Computed values

* CrV5F24 (space group P-1): r2SCAN+rVV10 enthalpy of formation -3.1 eV per atom
* NbVO4 (space group C222_1): r2SCAN+U enthalpy of formation -2.8 eV per atom
* orthorhombic yttrium manganate (space group Pnma): r2SCAN+U enthalpy of formation -3.0 eV per atom
* Ti13P2S27 (space group P1): HSE06+D3 enthalpy of formation -1.3 eV per atom
* potassium astatide (space group F-43m): PET-MAD-S 1.6 (machine-learned potential) enthalpy of formation -1.4 eV per atom
* BaY2O4 (space group Fd-3m): BEEF-vdW enthalpy of formation -3.4 eV per atom
* KNiIr2S6 (space group P-31m): r²SCAN enthalpy of formation -0.6 eV per atom
* Nb5W4Co (space group P4/mmm): SevenNet-l3i5 (machine-learned potential) enthalpy of formation -0.1 eV per atom
* In4BP5 (space group R3m): AM05 (remark: doubtful: it includes the strain energy of another functional's geometry) enthalpy of formation 0.0 eV per atom
* CsCl-type MgY: HSE06 enthalpy of formation -0.1 eV per atom; vs observed: formation enthalpy -25.2 kJ/mol (powder)
* NbVCr4 (space group F-43m), 1 + 1 superlattice: revTPSS enthalpy of formation 0.0 eV per atom
* MgAu2ZnAl (space group P3m1): AM05 (remark: doubtful: it includes the strain energy of another functional's geometry) enthalpy of formation -0.4 eV per atom
* Zn2NI (space group Pnma): r²SCAN enthalpy of formation -0.3 eV per atom
* thallium(I) hexafluoroantimonate (space group R-3): HSE06 enthalpy of formation -2.4 eV per atom
* Ca2CdBi2 (space group Pnma): r2SCAN+rVV10 enthalpy of formation -0.8 eV per atom
* ordered K0.5Li0.5Sn2Br5 (space group I422): optB88-vdW enthalpy of formation -1.3 eV per atom
* In7NP3As3 (space group R3m): optB86b-vdW (remark: doubtful: it includes the strain energy of another functional's geometry) enthalpy of formation -0.1 eV per atom
* Lu16V15O60(AsO4) (space group I-4m2): r²SCAN enthalpy of formation -3.2 eV per atom
* RbPHS3 (space group C2/m): r²SCAN enthalpy of formation -0.7 eV per atom
* C13H11ClF2N2O3 (space group P-1): r2SCAN+rVV10 enthalpy of formation -0.3 eV per atom
* ordered Hg0.2Zn0.8Se (space group R3m): r2SCAN+rVV10 enthalpy of formation -0.7 eV per atom
* Rb4Au2HCl (space group P2/m): PBEsol enthalpy of formation -0.5 eV per atom
* Ba3Y (space group Pmm2): r²SCAN enthalpy of formation 0.2 eV per atom
* Hf3PtC (space group Cmcm): r²SCAN enthalpy of formation -1.0 eV per atom